Simulation summary

CsCd4As3 in P4/mmm by r2SCAN → modulus of elasticity in shear 16 GPa, modulus of elasticity 41 GPa
Ga4Au2ReMn in C2/m by HSE06 (remark: doubtful: it includes the strain energy of another functional's geometry) → ΔH_mix relative to MnAuGa2 (Pmma) and ReAuGa2 (Pmma) -85.90 meV/atom
SrAg2MnS4 in I-42m by r2SCAN → site-projected magnetic moment of Ag -0.11 μB, site-projected magnetic moment of Mn 3.60 μB, site-projected magnetic moment of S -0.11 μB
Al2Ta3C in P4_132, neutral V_Al, Al-rich by r2SCAN → ΔE_f 2.48 eV
Nb2VO5 in Cmc21 by r2SCAN+U → maximum magnetic moment on an individual atom 2.14 μB, J_s 0.00 T, energy advantage of parallel spin alignment over the best alternative arrangement -40 meV per magnetic atom
V2O2BrCl in Pmm2 by r2SCAN+U+rVV10 → magnetic moment 0.00 Bohr magnetons per atom
ZB InP, V_P-Se_P pair by HSE06 (remark: the host may rearrange around Se_P–v_P(0)) → E_b (Se_P[+1] + V_P[-1] → (Se_P–V_P)[0], positive if bound) 0.46 eV
Al2RhTi in P4mm by AM05 → N(E) within ~0.2 eV of E_F 0.755 states/eV per atom, average v_F 2.388 10⁵ m/s
Al3Mn4Ta2C3 in C2/c by r2SCAN → DOS(E_F) (with SOC) 0.40 per eV per atom, E_coh with spin-orbit coupling 5.45 eV per atom
Pd3ScIn2 in P4/mmm by PET-OMat-S (machine-learned potential) → lowest optical phonon frequency at Γ (imaginary shown as negative) 62.03 cm-1
NbTiSc2N4 in P2/m by r2SCAN → single-crystal elastic constant C46 26.8 GPa
H2Pb2SOI2 in Cm by vdW-DF2 → E_f -0.85 eV per atom
Pt3Sc2Si2 in Pbam, electrons by r2SCAN+SOC (remark: The undoped crystal's own electrons and holes change the coefficient by 10 μV/K or more up to 10²¹ per cm³ at 300 K, up to 10²¹ at 600 K and up to 10²¹ at 900 K, and the second set's often at heavier doping and lower temperature too. Those values, of which some even have their sign reversed, hang on the overlap, and on giving electrons and holes the same relaxation time. HSE06 gives these bands no gap) → Seebeck coefficient α for a doping density of 1e+18/cm³ at 600 K 12 uV/K, Seebeck coefficient α for a doping density of 1e+19/cm³ at 600 K 12 uV/K, Seebeck coefficient α for a doping density of 1e+20/cm³ at 600 K 11 uV/K, Seebeck coefficient α for a doping density of 1e+21/cm³ at 600 K 3 uV/K
La2YScO6 in P21/c by r2SCAN → single-crystal elastic constant C44 83.7 GPa, single-crystal elastic constant C55 73.1 GPa, single-crystal elastic constant C66 72.9 GPa, single-crystal elastic constant C15 0.6 GPa, single-crystal elastic constant C25 9.3 GPa, single-crystal elastic constant C35 -12.0 GPa
AgIr2B2 in I4/mmm by r2SCAN → optical reflectivity R at 450 nm 60 %, optical reflectivity R at 550 nm 56 %, optical reflectivity R at 633 nm 59 %, optical reflectivity R at 650 nm 59 %
NiCaN in P4_2/mmc, double counting: following, bands: pbesol, kelvin: 600 by PBEsol+DMFT at 600 K, paramagnetic → DMFT gap in the paramagnetic phase 0.0 eV, DMFT Sommerfeld coefficient C_el/T per formula unit 5.4 mJ/(mol K²), largest long-lived local moment along one axis in paramagnetic DMFT 0.20 μB, largest single-axis instantaneous local moment from dynamical mean-field theory 1.03 μB
Ti5Cd in P-6m2, at 10 GPa by r2SCAN → lowest optical phonon frequency at Γ (imaginary shown as negative) 50.65 cm-1
ordered AlP0.2Sb0.8 in R3m by r2SCAN → length of lattice vector a 4.274 Å, length of lattice vector c 52.40 Å, theoretical density 3.924 g/cc, average nearest-neighbor distance 2.579 Å, min. Sb–1NN distance 2.640 Å, d_max from Sb to its first coordination shell 2.671 Å
NbSr3LiO6 in R-3c, holes by HSE06+SOC → Seebeck coefficient α for a doping density of 1e+18/cm³ at 300 K 716 uV/K, Seebeck coefficient α for a doping density of 1e+19/cm³ at 300 K 517 uV/K, Seebeck coefficient α for a doping density of 1e+20/cm³ at 300 K 321 uV/K, Seebeck coefficient α for a doping density of 1e+21/cm³ at 300 K 139 uV/K
NdPO4 in P21/c, at 300 K by r2SCAN → lattice thermal conductivity κ_L 3.7 W/m-K, isotopically pure lattice thermal conductivity 3.7 W/m-K, phonon thermal conductivity κ_ph in grains of size 100 nm 2.8 W/m-K, thermal diffusivity due to phonons 1.6 mm²/s, volumetric specific heat at constant volume 2.27 MJ/(m³ K), mode-heat-capacity-weighted average anharmonic linewidth as a percentage of frequency 1.7 [lab value: thermal conductivity 4.4 W/(m K) (polycrystal, 323 K)]
AlSrBa2O in P4/mmm by r2SCAN+rVV10 → O-site V_zz -0.34 ×10²¹ V/m², electric field gradient asymmetry η at the oxygen nucleus 0.00, magnitude of e²qQ/h at the O site 0.209 MHz, highest nuclear quadrupole resonance frequency of oxygen 0.063 MHz
Pd6NiFe2 in Fmmm by r2SCAN → E_f -0.16 eV per atom
Ba2AlNbO6 in Fm-3m, Ti on Nb's site by r2SCAN with HSE06 band edges → ZPL (e⁻ capture at q = 0) 3.61 eV, reorganisation energy λ for electron capture by a centre of charge 0 0.90 eV, average phonon energy for electron capture in charge state 0 57 meV, Huang–Rhys factor (lower bound) for electron capture in the 0 charge state 15.7, classical ΔE_b for nonradiative electron capture at charge 0 2.03 eV, emission maximum assuming radiative electron capture by a center of charge 0 2.71 eV
Ni9Fe2Mo in P4/mmm by r2SCAN → real part of the dielectric function at 633 nm -12, Im(ε) at 633 nm 40
K in Im-3m, +2% biaxial strain in the (001) plane, other dimensions held by r2SCAN → average nearest-neighbor distance 4.693 Å, min. K–1NN distance 4.693 Å, d_max from K to its first coordination shell 4.693 Å
Zn6Ag2Pd in P-62m by r2SCAN → unscreened Drude plasma energy 7.58 eV, minimum Drude plasma frequency over polarization directions 6.51 eV, energy of the lowest plasmon mode 10.96 eV, −ε_1/ε_2 at 633 nm 1.2, opaque-surface solar absorptance α_sol 22 %, fraction of daylight transmitted by a 10-nm-thick film 28 %
Gd3Co2Ge4 in C2/m by r2SCAN → partial DOS of Gd 5d states at E_F per eV and Gd atom 0.41, partial DOS of Gd 4f states at E_F per eV and Gd atom 0.026, partial DOS of Co 3d states at E_F per eV and Co atom 0.61, partial DOS of Ge 4s states at E_F per eV and Ge atom 0.019, partial DOS of Ge 4p states at E_F per eV and Ge atom 0.17
Pd2IrMg6 in P-3m1 by r2SCAN → absorption cross section per unit volume of a small sphere in water from 400 to 700 nm 22 μm²/μm³, absorption cross section per unit volume of a small sphere in water from 700 to 1350 nm 4.1 μm²/μm³
delafossite InCuO2 in R-3m, F_O, in the growth that favours it most by r2SCAN with HSE06 band edges → defect formation energy ΔH_D,q (q = +1, E_F = E_V) 0.32 eV, defect formation energy ΔH_D,q (q = 0, E_F = E_V) 1.91 eV, defect formation energy ΔH_D,q (q = -1, E_F = E_V) 4.21 eV
chalcopyrite In0.5Al0.5As by r2SCAN+rVV10 → maximum phonon wavenumber 376 cm-1, highest Γ-point LO phonon wavenumber 376 cm-1, DOS-weighted average phonon frequency ω_av 194 cm-1, Debye temperature from the mean phonon frequency 372 K, max. phononic bandgap width 100 cm-1, phonon zero-point energy E_ZP 36.0 meV/atom
Hf2N in P4_2/mnm by r2SCAN → theoretical density 13.40 g/cc, decomposition energy (negative if stable) 10 meV/atom, E_coh per atom 7.25 eV per atom, density of states at the Fermi energy 0.40 per eV per atom
Sn2Hg2Rb3Cs in Pm by r2SCAN → mean Bader effective charge Q_B of Cs 0.67 e, mean Bader effective charge Q_B of Rb 0.72 e, mean Bader effective charge Q_B of Hg -0.60 e, mean Bader effective charge Q_B of Sn -0.81 e